Reported measurements

When SrCdSiS4 (orthorhombic layered, Ama2, Z = 4, single crystal, 293 K, Ama2 setting, single-crystal XRD) is measured, the volume of the unit cell is 665.1 Å³, or 23.75 Å³ per atom.
Researchers measured Y2O3 (I213, 80 atoms per cell, diffraction) and found that its volume of the unit cell is 1191 Å³, or 14.89 Å³ per atom.